Simulation summary

formula; symmetry; method; result; expt.
hcp Co; -; HSE06+D3; spin moment of Co 2.20 μB; ordered moment 1.72 μB (for Co, 0 K, neutron diffraction)
LuCoC2; Amm2; optB88-vdW; spin moment of Co 0.00 μB; -
full-Heusler Co₂SnTi; -; r2SCAN+D3; "spin moment of Co 1.24 μB; spin moment of Ti 0.20 μB"; ordered moment 1.03 μB (for Co, Moment per Co)